Calculated properties

crystal	symmetry	system	theory	remark	result	experiment
Sr2Bi2O2Se3	C2/m	N on O's site	r2SCAN with HSE06 band edges	-	free-to-bound emission linewidth at 300 K (electron capture in charge state 0) 0.40 eV	-
Ti3CrB4	Pmmm	-	r²SCAN	-	magnetization M 0.16 μ_B/atom	-
zirconium germanate (ZrGeO4)	I41/amd, no. 141	-	SCAN+rVV10	-	electron effective mass 0.59 m₀	-
CoMn3O8	R-3m, no. 166	calculated at 600 K	r2SCAN+U+rVV10	-	lattice thermal conductivity κL in the a direction 62 W/(m K); lattice thermal conductivity along [010] 62 W/(m K); κph ∥ c 2.5 W/(m K)	-
SrHfO3	R-3c	holes	r2SCAN + SOC	-	thermoelectric power (TEP) at 900 K with doping of 1e+18 per cubic centimetre 886 μV K⁻¹; thermoelectric power (TEP) at 900 K with doping of 1e+19 per cubic centimetre 688 μV K⁻¹; thermoelectric power (TEP) at 900 K with doping of 1e+20 per cubic centimetre 490 μV K⁻¹; thermoelectric power (TEP) at 900 K with doping of 1e+21 per cubic centimetre 293 μV K⁻¹	-
CoPt4	I4/mmm, no. 139	-	r²SCAN	-	magnetisation μ0M 0.54 T; P(EF) -38 %	-
Ga4SnS7	Pc, no. 7	-	HSE06	-	computed band gap Eg 3.24 eV	band gap 3.1 eV (monoclinic)
X2-Y2SiO5	C2/c	+1.5% biaxial strain in the (010) plane	r²SCAN	-	unit-cell edge length a 14.66 Å; lattice parameter b 6.693 Å; cell parameter along the c axis 10.58 Å; density 4.323 g/cm³; average nearest-neighbor distance ⟨dNN⟩ 1.856 Å; shortest Si–neighbor distance in the first coordination shell 1.624 Å	Y2SiO5 (C2/c): a = 14.406, b = 6.728, c = 10.421 Å (diffraction, on the paper's own axes); unstrained Y2SiO5 (C2/c): density 4.54 g/cm³
YCoBC	P4/nmm, no. 129	-	r²SCAN	-	magnetization M 0.00 μ_B/atom	-
Ge2Cl3F	P-1, no. 2	-	HSE06	-	computed band gap Eg 4.35 eV	-
LiAg2BrCl2	Cmc21	-	r2SCAN+rVV10	-	E_hull 82 meV atom⁻¹; energy of cohesion 3.01 eV per atom; density 4.36 g/cm³	-
β′-MoO3	P21/c	Se substituting for Mo (site 2 of 2), 1 in 8	HSE06	doubtful: the cell isn't fully relaxed	substitution energy 7.31 eV	-
Be(0001)/cubic LaAlO3(110) stack, lattice match 2	-	-	r2SCAN+rVV10	this method failed a lab check: work of separation	work of separation per unit area 1.16 J m-2	-
Lu4C7	P21/c, no. 14	-	r²SCAN	-	plasma frequency ωp 0.84 eV; vF,rms 4.14 ×10⁵ m/s; resistivity–mean free path product (ρλ) 299 ×10⁻¹⁶ Ω m²; minimum plasma frequency 0.32 eV; highest plasma frequency ωp in any direction 1.15 eV; ρ × λ (best axis) 173 ×10⁻¹⁶ Ω m²	-
AgIn5S8	F-43m, no. 216	indium self-interstitial	HSE06	further charges may be stable	ε(3+/2+) − Ev 0.85 eV; Ec − ε(3+/2+) 0.10 eV; ε(2+/+) − Ev 0.90 eV; Ec − ε(2+/+) 0.05 eV; ε(+/0) − Ev 0.94 eV; Ec − ε(+/0) 0.01 eV	-
Ba2Pd3AgIn4	P-4m2, no. 115	-	r²SCAN	-	Bader volume averaged over Ba sites 27.2 Å3; Bader volume averaged over Pd sites 26.3 Å3; Bader volume averaged over Ag sites 24.0 Å3; Bader volume averaged over In sites 23.8 Å3	-